Simulation summary

According to DFT-LDA, fcc copper has an average DOS within approximately ±0.2 eV of the Fermi level of 0.276 states/eV per atom, a mean Fermi velocity ⟨v_F⟩ of 11.55 10⁵ m/s, an orientationally averaged unscreened plasma frequency of 9.511 eV and a ρ_0λ averaged over transport directions of 6.325 10⁻¹⁶ Ω m². Measurements on Cu (Fm-3m) find a plasma energy of 8.76 eV (Drude fit to optical data). According to HSE06 hybrid DFT, MoCr3Nb2 (R-3m) has a lowest Γ-point phonon frequency excluding acoustic modes (imaginary reported as negative) of 163.7 cm⁻¹. At the r²SCAN + spin-orbit coupling level, germanium monosulfide (P4/nmm) (remark: The undoped crystal's own electrons and holes change the coefficient by 10 μV/K or more up to 10¹⁸ per cm³ at 900 K, and the second set's often at heavier doping and lower temperature too. Those values hang on the gap, and on giving electrons and holes the same relaxation time. r2SCAN usually makes a gap too narrow. HSE06 gives these bands a gap of 1.13 eV) shows an intrinsic Seebeck coefficient at 600 K with DOS scattering of 540 uV/K and an intrinsic Seebeck coefficient at 900 K with DOS scattering of 372 uV/K. According to r2SCAN meta-GGA, yttrium oxyselenide (P-3m1) (at 300 K) has a lattice thermal conductivity of 15 W/m-K, a lattice thermal conductivity without isotope scattering of 16 W/m-K, a lattice thermal conductivity κ_L for 100 nm grains of 9.6 W/m-K, a lattice contribution to the thermal diffusivity of 7.3 mm²/s, a constant-volume volumetric heat capacity ρc_v of 2.05 MJ/(m³ K) and a heat-capacity-weighted anharmonic phonon linewidth as a percentage of frequency of 1.1. According to HSE06 hybrid DFT, Mn2LiK3Br9 (P-3m1) has a calculated band gap of 0.0 eV. At the r2SCAN meta-GGA level, high-temperature Ir2LaSi2 shows a volume of 18 Å3/atom. Measurements on Ir2LaSi2 (I4/mmm) find a volume of 17.18 Å³/atom (diffraction). At the r²SCAN + spin-orbit coupling level, mobile electrons in Ag5PS4Cl2 (Amm2) shows a highest power factor normalised by the relaxation time at 300 K of 2.1 ×10¹⁰ W/(m K² s), a highest power factor normalised by the relaxation time at 600 K of 5.7 ×10¹⁰ W/(m K² s) and a highest power factor normalised by the relaxation time at 900 K of 9.9 ×10¹⁰ W/(m K² s). According to HSE06 hybrid DFT, Pd5ZnBi (P4/mmm) (+3% biaxial strain in the (001) plane) has a calculated band gap of 0.0 eV. At the r2SCAN meta-GGA level, ZnPd6Zr (P4/mmm) shows a minimum palladium–zinc bond distance d_min of 2.75 angstrom, a Pd–Pd nearest-neighbor distance of 2.77 angstrom and a minimum zirconium–palladium bond distance d_min of 2.80 angstrom. According to r2SCAN meta-GGA, Sn4Pt3IrSc2 (P-4m2) has a free-carrier plasma frequency of 3.64 eV, a r.m.s. Fermi speed of 4.24 ×10⁵ m/s, a resistivity–mean free path product (ρλ) of 18.0 ×10⁻¹⁶ Ω m², a smallest principal plasma frequency of 3.54 eV, a ħω_p (max) of 3.84 eV and a ρ_0λ along the best axis of 15.7 ×10⁻¹⁶ Ω m². According to r²SCAN with HSE06 band edges, a Cr_Al center in Al5Bi3O12 (Ia-3d) (site 24d at 0.38 0 0.25) (remark: further charges may be stable) has a charge-state transition level (+3/+2) referenced to the VBM of 0.88 eV, a charge-state transition level (+3/+2) under the CBM of 3.48 eV, a charge-state transition level (+2/+1) referenced to the VBM of 1.19 eV, a charge-state transition level (+2/+1) under the CBM of 3.17 eV, a charge-state transition level (+1/0) referenced to the VBM of 2.53 eV and a charge-state transition level (+1/0) under the CBM of 1.83 eV. At the r2SCAN meta-GGA level, RhCa3Ba (P1) shows a free-carrier plasma frequency of 1.87 eV, a r.m.s. Fermi speed of 2.71 ×10⁵ m/s, a resistivity–mean free path product (ρλ) of 41.0 ×10⁻¹⁶ Ω m², a smallest principal plasma frequency of 1.48 eV, a ħω_p (max) of 2.08 eV and a ρ_0λ along the best axis of 35.1 ×10⁻¹⁶ Ω m². At the r2SCAN meta-GGA level, Ba2RhPdGe (P4/nmm) shows a per-atom electron population of the occupied Ba(5p) states of 6.0, a centre of gravity of the occupied Ba 5p states with respect to the Fermi energy of -13.95 eV, a per-atom electron population of the occupied Rh(4d) states of 8.4, a centre of gravity of the occupied Rh 4d states with respect to the Fermi energy of -2.89 eV, a per-atom electron population of the occupied Pd(4d) states of 9.7 and a centre of gravity of the occupied Pd 4d states with respect to the Fermi energy of -2.81 eV. At the r2SCAN meta-GGA level, Au2AlSn2 (Cmc21) shows an imaginary dielectric function ε_2 (interband only) at 0.5 eV of 74, an imaginary dielectric function ε_2 (interband only) at 0.75 eV of 45, an imaginary dielectric function ε_2 (interband only) at 1 eV of 34, an imaginary dielectric function ε_2 (interband only) at 1.25 eV of 44, an imaginary dielectric function ε_2 (interband only) at 1.5 eV of 37 and an imaginary dielectric function ε_2 (interband only) at 2 eV of 22. At the r2SCAN meta-GGA level, Sr2MgPt3As4 (P-4m2) shows a Sr-4d N(E_F) per eV per Sr atom of 0.14, a Pt-5d N(E_F) per eV per Pt atom of 0.24, an As-4s N(E_F) per eV per As atom of 0.022 and an As-4p N(E_F) per eV per As atom of 0.27. At the HSE06 + spin-orbit coupling level, CdGaSbS (R3m) shows an intrinsic a-axis conductivity normalised by the relaxation time τ at 600 K of 0.0032 ×10¹⁸ per Ω m s, an intrinsic a-axis conductivity normalised by the relaxation time τ at 900 K of 0.053 ×10¹⁸ per Ω m s, a σ_c/τ (undoped, 600 K) of 0.0023 ×10¹⁸ per Ω m s and a σ_c/τ (undoped, 900 K) of 0.040 ×10¹⁸ per Ω m s. At the r²SCAN+U+rVV10 level, MoTl3Br7 (Cm) shows an average volume of thallium atoms by Bader partitioning of 30.2 Å3, an average volume of molybdenum atoms by Bader partitioning of 15.1 Å3 and an average volume of bromine atoms by Bader partitioning of 34.2 Å3. According to r2SCAN meta-GGA, Pd2IrSc3 (Cmmm) has a CIELAB lightness of 73, a redness (a*) of 2, a CIELAB yellow-blue coordinate b* of 21 and a CIELAB chroma of 21. According to r²SCAN + spin-orbit coupling, mobile electrons in silver thioarsenite (R3c) has a thermoelectric power at 300 K and a carrier density of 1e+18 cm⁻³ of -524 uV/K, a thermoelectric power at 300 K and a carrier density of 1e+19 cm⁻³ of -330 uV/K, a thermoelectric power at 300 K and a carrier density of 1e+20 cm⁻³ of -161 uV/K and a thermoelectric power at 300 K and a carrier density of 1e+21 cm⁻³ of -57 uV/K. According to r²SCAN+U+rVV10, IrCoKCl6 (C2) has a calculated band gap of 2.2 eV. At the r²SCAN+D3(BJ)-ATM level, HfZnS3 (R-3c) shows a static dielectric constant ε_0 of 34. According to r2SCAN meta-GGA, RuNi5 (Amm2) (+3.6% biaxial strain in the (010) plane) has an average DOS within approximately ±0.2 eV of the Fermi level of 1.193 states/eV per atom, a spin polarization ratio near the Fermi energy of -60.70 % and a highest spin moment of any atom of 0.919 μ_B. At the GGA-PBEsol level, NaK2Br3 (Immm) shows a harmonic average of the effective mass of holes over crystal directions of 1.218 m₀, a G_Hill of 8.96 GPa, a Young's modulus (Voigt–Reuss–Hill average) of 22.82 GPa, a max. Γ phonon freq. (computed cell) of 141.8 cm⁻¹, a ν (Hill average) of 0.274 and a longitudinal acoustic velocity (polycrystalline average) of 3.127 km s⁻¹. At the r2SCAN meta-GGA level, AlGa2In (Pmmm) shows a formation energy from the elements of 0.1 eV/atom.